Simulation summary

Formula	Space group	Case	measured	Functional	Remark	Formation energy per atom [eV atom⁻¹]
Cu₅Cr₂O₁₀	P-1	-	-	r2SCAN+U	-	-1.16
NiMnTi₂N₄	Cmmm	-	-	r²SCAN	-	-1.06
CuAl₂O₄	Imma	-	CuAl2O4 (Fd-3m): formation enthalpy -1824 kJ/mol (powder, DSC of the reaction with CO)	r2SCAN+U	-	-2.60
AuCrO₂	R-3m	-	-	r2SCAN+U	-	-1.58
Ag₆Mo₁₀O₃₃	P-1	-	-	PBE+D3	-	-1.57
NbRhSe₄	Pmn2₁	-	-	r2SCAN+rVV10	-	-0.79
Co₅Al₂Te₃	P-3m1	-	-	r2SCAN+rVV10	-	-0.25
YSc₆GaN₈	Cmmm	-	-	BEEF-vdW	doubtful: it includes the strain energy of another functional's geometry	-1.58
SrY₂Cl₈	P4/mmm	-	-	mBEEF	-	-2.57
ScHfN₂	R-3m	-	-	SG4	-	-2.02
InTaO₄	F-43m	-	-	OFR2	-	-2.15
Fr₂HCl	R-3m	-	-	HSE	-	-1.05
Mo₂VSnSe₈	P3m1	-	-	rev-vdW-DF2	-	-0.40
Au4ZnGa2	R-3m	-	-	r²SCAN	-	-0.13
ordered Cd₀.₅Zn₀.₅GeP₂	I-4	-	-	r²SCAN	-	-0.22
Sr3Ca3Zn2	Pmma	2 + 2 superlattice	-	r²SCAN	-	-0.09